We ran r²SCAN on Cs3TlF4 [R3m, #160] and found that its volume is 26.3 Å³ per atom.
When AuNp2I8 [P-1, #2] is calculated with r2SCAN+rVV10, the volume is 41.7 Å³ per atom.
When BaCu(SeO3)2 [Pmn21, #31] is calculated with r2SCAN+U, the volume is 15.8 Å³ per atom. Experimentally, it has a volume of 15.73 Å³/atom (diffraction).
We ran r2SCAN+D3(BJ) on Sn3SSe3Te2 [P3m1, #156] (P3m1 order with 12% unlike pairs) and found that its volume is 27.7 Å³ per atom.
When BaEr2Te4 [Pnma] is calculated with r2SCAN+rVV10, the volume is 34.5 Å³ per atom. In the lab, it shows a volume of 34.43 Å³/atom (diffraction).
We ran HSE06 on Ta3NbCo2 [Fmm2, #42] and found that its volume is 15.2 Å³ per atom.
We ran r²SCAN on Y6Sc2Ag [P42/mnm, #136] and found that its volume is 29.6 Å³ per atom.
We ran MACE-MPA-0+D3(BJ) (machine-learned potential) on In8AlGaAs10 [Cm, #8] and found that its volume is 27.5 Å³ per atom.
When TiTaC [R3m, #160] is calculated with SevenNet-l3i5 (machine-learned potential), the volume is 13.7 Å³ per atom.
When Sr2CdO3 [Imm2, #44] (+2.4% biaxial strain in the (001) plane) is calculated with HSE06, the volume is 16.3 Å³ per atom.
We ran LDA on PtB [C2/m, #12] and found that its volume is 11.3 Å³ per atom. In experiments on PtB (P63/mmc), the volume is 9.91 Å³/atom (diffraction).
When Co4Cu5Ni [P2/m, #10] (+0.8% uniaxial strain along [100]) is calculated with PBEsol, the volume is 10.9 Å³ per atom.
When MgCdSi2P4 [I-4, #82] is calculated with PET-MAD-S 1.6 (machine-learned potential), the volume is 21.1 Å³ per atom.
We ran SCAN on IrIn2 [Fm-3m] and found that its volume is 20.8 Å³ per atom.
We ran r²SCAN on ZnSiO2 [P-6m2, #187] and found that its volume is 17.1 Å³ per atom.
We ran r2SCAN+U on BaSrLaWO6 [P-1, #2] and found that its volume is 15.6 Å³ per atom.
When YScC [P2/m, #10] (+1.6% uniaxial strain along [010]) is calculated with PBEsol, the volume is 20.0 Å³ per atom.
When PdInF6 [P-1, #2] is calculated with SevenNet-0 (machine-learned potential), the volume is 14.5 Å³ per atom.
We ran HISS on CoPdNi2 [R3m, #160] (+2.4% biaxial strain in the (0001) plane) and found that its volume is 13.5 Å³ per atom.
When Ta2V3Ni [R-3m] is calculated with vdW-DF2, the volume is 15.3 Å³ per atom.
We ran PBEsol on Cu2SnSeTe2 [Cmc21, #36] and found that its volume is 26.2 Å³ per atom.
When LuCoGeO5 [Pbam, #55] is calculated with r²SCAN, the volume is 10.3 Å³ per atom.
We ran PBEsol on KCs3I4 [Cmmm] and found that its volume is 52.8 Å³ per atom.
When Cs3AsS4 [Pnma] is calculated with r2SCAN+rVV10, the volume is 33.9 Å³ per atom.
We ran LDA on RbLiHgSe2 [I-4m2, #119] and found that its volume is 24.7 Å³ per atom.
We ran PBEsol on CaMnSi2O6 [R-3, #148] (-3% uniaxial strain along [11-20]) and found that its volume is 12.4 Å³ per atom. Experiment gives unstrained CaMnSi2O6 (C2/c) a volume of 11.65 Å³/atom (diffraction).
We ran rVV10 on HfNb2Te6 [P-31m] and found that its volume is 28.8 Å³ per atom.
We ran r2SCANh on Ag12GaIr11S24 [P-3m1] and found that its volume is 19.6 Å³ per atom.
We ran vdW-DF2 on Sc4SeS5 [Pm, #6] and found that its volume is 23.8 Å³ per atom.
We ran r²SCAN on CaIr2In2 [I4/mmm, #139] (+3% uniaxial strain along [001]) and found that its volume is 21.8 Å³ per atom.
We ran r²SCAN on C14 FeBe2 and found that its volume is 8.6 Å³ per atom. In the lab, FeBe2 (P63/mmc) shows a volume of 8.84 Å³/atom (diffraction).
When CaV2O6 [C2/m, #12] is calculated with PBEsol, the volume is 14.5 Å³ per atom.